According to r2SCAN, Cd(HF2)2 in Fddd has a mean atomic volume of 10 Å^3/atom.
According to PBEsol, B1 zinc oxide has a mean atomic volume of 10 Å^3/atom. Experiment gives ZnO (P63mc) a volume of 11.80 Å³/atom (diffraction).
According to rev-vdW-DF2, HfZrS4 in P-3m1 (SL with (m, n) = (1, 1)) has a mean atomic volume of 22 Å^3/atom.
According to SCAN, Al3B2P5 in I-4m2 has a mean atomic volume of 17 Å^3/atom.